DFT results

With r²SCAN+rVV10, we obtain for orthorhombic Bi2Cs2InRb (Ibam) a calculated VBM–CBM gap of 0.53 eV.

With DFT-HSE06, we obtain for monoclinic CsMnO12P4 (P2_1) a calculated VBM–CBM gap of 3.58 eV.

With DFT-PBEsol, we obtain for LiGaS2 (Pna21) a calculated VBM–CBM gap of 3.03 eV. In experiments on LiGaS2 (Pna21), the optical gap is 4.02 eV (at 80 K, from a Tauc plot of absorption, on a single crystal).

Calculations on cubic AlF3 (I4_132) with DD-r²SCANH yield a calculated VBM–CBM gap of 15.82 eV. Experimentally, AlF3 (R-3c) has a band gap of 11.0 eV (approximate value).

Calculations on monoclinic EuK3O8V2 (P2_1/m) with DFT-HSE06 yield a calculated VBM–CBM gap of 3.22 eV.

With r²SCAN+D3, we obtain for pyrite-type SiAs2 (Pa-3) a calculated VBM–CBM gap of 0.00 eV.

Calculations on Ca2BiFeO6 (C2/m) with GW (G0W0@r²SCAN) yield a calculated VBM–CBM gap of 1.73 eV.

Calculations on triclinic Br6IK (P-1) with RS-DDH yield a calculated VBM–CBM gap of 3.30 eV.